Calculated properties

According to DFT-r2SCAN, ThRh (Cmcm) has a shear modulus of 22.1 GPa, a Young's modulus of 62.5 GPa, a Poisson ratio of 0.41, a density of 12 g/cm³, a hydrostatic bulk modulus of 114 GPa and a universal anisotropy index of 3.2.
At the EAM (force field) level, PtCu2Al (I-4m2) shows a lowest optical phonon at the zone centre (negative if imaginary) of 128.6 cm⁻¹.
At the DFT-r2SCAN level, orthorhombic IrLaSb (Pnma) shows a states at the Fermi level per eV per atom of its element (La 5d) of 0.47, a states at the Fermi level per eV per atom of its element (La 4f) of 0.089, a states at the Fermi level per eV per atom of its element (Ir 5d) of 0.58, a states at the Fermi level per eV per atom of its element (Sb 5s) of 0.032 and a states at the Fermi level per eV per atom of its element (Sb 5p) of 0.38.
At the DFT-r2SCAN level, CaLaPt2Zn4 (Amm2) shows a nearest neighbours (Pt–Zn) of 2.61 Å, a nearest neighbours (La–Pt) of 2.85 Å and a nearest neighbours (Ca–Pt) of 2.86 Å.
At the rev-vdW-DF2 level, rhombohedral TiSe2 (titanium diselenide) (R-3c) shows a density of 5.02 g/cm³, an energy above competing phases of 21 meV/atom and a states at Fermi level of 0.35 per eV per atom. Experimentally, TiSe2 (hexagonal, P-3m1) has a density of 5.26 g/cm³.
At the DFT-HSE06 level, Ni3AuSn2Sb (Cm) (+3% biaxial strain in the (001) plane, other dimensions held) shows a calculated band gap of 0.00 eV.
At the DFT-r2SCAN level, Zr2Ti3Ga4 (P21/c) shows an electrons per atom (filled shells, Ga 4p) of 2.5 and a band centre from the Fermi level (filled shells, Ga 4p) of -2.21 eV.
At the r²SCAN+U level, Ca3Cu2Ni(PO4)4 (P21) shows an effective density of valence states at 300 K of 4.4e+20 per cm³, a distance to the next valence band of its spin of 0.00 eV and a distance to the valence top of the other spin of 0.36 eV.
According to r²SCAN+U, monoclinic Zn2CuTeO6 (P21/c) has a volume of 10.7 Å³ per atom.
At the DFT-HSE06 level, trigonal Mg2BaCs3F9 (P-3m1) shows a calculated band gap of 8.82 eV.
At the DFT-r2SCAN level, trigonal PdBaSeO6 (P312) shows an electron density of states mass of 3.2 m_e, an effective density of conduction states at 300 K of 1.4e+20 per cm³, a distance to the next conduction band of 0.52 eV, a hole mass of 4.1 m_e, a hole density of states mass of 5.4 m_e and an effective density of valence states at 300 K of 3.2e+20 per cm³.
At the r²SCAN with HSE06 band edges level, a chromium-for-bismuth substitution (Cr_Bi) in trigonal Bi2SrO6 (P-31m) shows an emission width at 300 K (hole capture at charge 0) of 0.49 eV.
At the DFT-r2SCAN level, MgH2Se2O8 (P21/c) (at 300 K) shows an isochoric heat capacity of 2.16 MJ/(m³ K).
According to rev-vdW-DF2, Sn2ZnO2Cl2 (C2/m) has a volume of 19.5 Å³ per atom.
At the r²SCAN+U level, BaNiTeO6 (P312) (at 600 K) shows a cubic forces at classical thermal displacements percent of harmonic of 19, a four phonon percent of heat carrying phonons scattering of 11 and a tunnelling percent of conductivity of 5.
According to DFT-r2SCAN, tetragonal NbRuSr2O6 (I4/m) has a Curie temperature of 328 K, a mean field temperature of 423 K, a Curie Weiss temperature of 423 K and a magnon bandwidth of 335 meV.
At the MACE-MPA-0 (machine-learned potential) level, orthorhombic La2Sr2O5 (Cmce) shows a lowest optical phonon at the zone centre (negative if imaginary) of 57.75 cm⁻¹.
At the r²SCAN+U level, a random solid solution of NixMn1−xTiO3 (x = 0.5) (R-3) shows a mean sizes of spin moments in atomic spheres (Mn) of 4.12 μB and a mean sizes of spin moments in atomic spheres (Ni) of 1.70 μB.
According to DFT-r2SCAN, CsReF8 (P4/nmm) has an elastic constant (C11) of 30.0 GPa, an elastic constant (C12) of 13.7 GPa, an elastic constant (C13) of 11.3 GPa, an elastic constant (C33) of 18.1 GPa, an elastic constant (C44) of 7.9 GPa and an elastic constant (C66) of 2.4 GPa.
According to DFT-r2SCAN, Pb3CdSe2Te2 (R-3m) (on the lattice of Pb3ZnSe2Te2) has a mean distance to the nearest neighbour of 3.042 Å and a mean distance from the Cd site to its 6 nearest neighbours of 2.895 Å.
At the mBJ level, orthorhombic Sn2BiNaO6 (Cmm2) (remark: doubtful) shows a hole mass (harmonic mean over directions) of 2.181 m_e.
According to r²SCAN with HSE06 band edges, a chlorine-for-oxygen substitution (Cl_O) in orthorhombic CdK2O2 (Pbcn) has a transition level above valence band (+1/0) of 2.67 eV and a transition level below conduction band (+1/0) of 0.06 eV.
According to DFT-PBE, rocksalt strontium oxide (Fm-3m) has a calculated band gap of 3.33 eV. Experimentally, it has a band gap of 5.7 eV.
At the r²SCANh level, orthorhombic indium vanadate shows a volume of 13.4 Å³ per atom. In experiments on it, the volume is 13.53 Å³/atom (diffraction).